Computed values

- amorphous Te54Cu30As10Se6: r2SCAN+rVV10 (remark: a learned potential made the glass) S_vib(300 K) 5.45 k_B per atom, zero-point energy 20.6 meV per atom
- SnTaO4 (C2/c): PET-MAD, harmonic, at constant volume, on a structure that the potential relaxed and DFT didn't MLIP harmonic CV(298 K) 115.8 J/(mol K)
- Ni3AgSb2Bi (#8): PBEsol+DMFT linear specific heat coefficient γ 8.540 mJ/(mol K²)
- Ba2H3I (P-3m1), element: H: r2SCAN, harmonic, at constant volume harmonic heat capacity at 298 K by r2SCAN 105.0 J/(mol K)
- RhNbTaTi (#216), (110) slab, 6.7-Å-thick slab: PBEsol+DMFT linear specific heat coefficient γ 12.056 mJ/(mol K²)
- BePbPAs (I212121): DFT (PBEsol) lowest Γ-point phonon frequency excluding acoustic modes (imaginary reported as negative) 60.55 cm-1, mean coefficient of linear thermal expansion at T = 300 K 5.324 ×10⁻⁶ K⁻¹, Grüneisen γ(300 K) 0.630, CP(T = 300 K) 86.40 J/(mol K), entropy at 298.15 K 119.20 J/(mol K)
- ZrTiIr (Imma): DFT (r2SCAN) E_hull 0.0 meV per atom, E_coh 6.67 eV/atom, Fermi-level density of states 0.72 per eV per atom, unrenormalised electronic heat capacity coefficient 5.07 mJ/(mol K²), density ρ 10.48 g cm⁻³, formation energy with SOC -0.840 eV/atom
- PdPb2Br6 (#14): r2SCAN+rVV10 heat capacity Cv at 50 K 129.6 J/(mol K), heat capacity Cv at 100 K 186.3 J/(mol K), heat capacity Cv at 200 K 213.3 J/(mol K), heat capacity Cv at 298 K 218.7 J/(mol K), heat capacity Cv at 600 K 223.2 J/(mol K), heat capacity Cv at 1000 K 224.1 J/(mol K)
- Rh9Y2Ba (#166): DFT (r2SCAN) E_coh 5.36 eV/atom, Fermi-level density of states 0.97 per eV per atom, unrenormalised electronic heat capacity coefficient 27.4 mJ/(mol K²), density ρ 9.72 g cm⁻³
- SnInCuSe4 (#82): r2SCAN+rVV10 heat capacity Cv at 50 K 70.0 J/(mol K), heat capacity Cv at 100 K 123.9 J/(mol K), heat capacity Cv at 200 K 158.2 J/(mol K), heat capacity Cv at 298 K 166.6 J/(mol K), heat capacity Cv at 600 K 172.9 J/(mol K), heat capacity Cv at 1000 K 173.6 J/(mol K)
- CdPdCe (#189): DFT (r2SCAN) E_hull 0.0 meV per atom, E_coh 3.71 eV/atom, Fermi-level density of states 0.88 per eV per atom, unrenormalised electronic heat capacity coefficient 6.24 mJ/(mol K²), density ρ 8.54 g cm⁻³
- amorphous N36C35Si29 at 2.783 g/cm³: r2SCAN+rVV10 (remark: a learned potential made the glass) S_vib(300 K) 1.063 k_B per atom, zero-point energy 124 meV per atom
- Ir3Os3Cr2 (#6): DFT (r2SCAN) E_hull 54 meV per atom, E_coh 6.69 eV/atom, Fermi-level density of states 0.59 per eV per atom, unrenormalised electronic heat capacity coefficient 11.12 mJ/(mol K²), density ρ 19.2 g cm⁻³, formation energy with SOC -0.105 eV/atom
- B2 CdAu: DFT (r2SCAN) E_hull 5 meV per atom, E_coh 2.46 eV/atom, Fermi-level density of states 0.24 per eV per atom, unrenormalised electronic heat capacity coefficient 1.14 mJ/(mol K²), density ρ 13.64 g cm⁻³, formation energy with SOC -0.201 eV/atom [observed: formation enthalpy = -37.8 kJ/mol, or -0.196 eV/atom; CdAu (trigonal, P31m): density = 14.02 g/cm³ (298 K, X-ray density, X-ray diffraction)]
- ZnRh2Co (#225): DFT (r2SCAN) E_hull 17 meV per atom, E_coh 4.48 eV/atom, Fermi-level density of states 0.80 per eV per atom, unrenormalised electronic heat capacity coefficient 7.52 mJ/(mol K²), density ρ 10.4 g cm⁻³
- Ta4Nb5Rh (P4/mmm): DFT (r2SCAN) E_hull 68 meV per atom, E_coh 7.04 eV/atom, Fermi-level density of states 1.09 per eV per atom, unrenormalised electronic heat capacity coefficient 25.6 mJ/(mol K²), density ρ 12.2 g cm⁻³, formation energy with SOC -0.101 eV/atom